DFT results

HSE06 hybrid DFT run on CdKCO3F (P-6c2, no. 188) finished: computed largest gap near E_F = 4.931 eV, computed energy gap between occupied and unoccupied states = 4.931 eV [experimental value: CdKCO3F (P-6m2): optical gap = 5.46 eV (powder, UV-vis diffuse reflectance)]
r2SCAN meta-GGA run on intermetallic Au8Zn5Ga (I-4, no. 82) finished: unscreened Drude plasma energy = 6.10 eV, minimum Drude plasma frequency over polarization directions = 6.01 eV, LSPR quality factor −ε′/ε″ (λ = 633 nm) = 2.4, solar absorptance at zero transmittance = 15 %, visible light transmittance of a 10 nm film = 28 %, hyperbolic bandwidth = 0.00 eV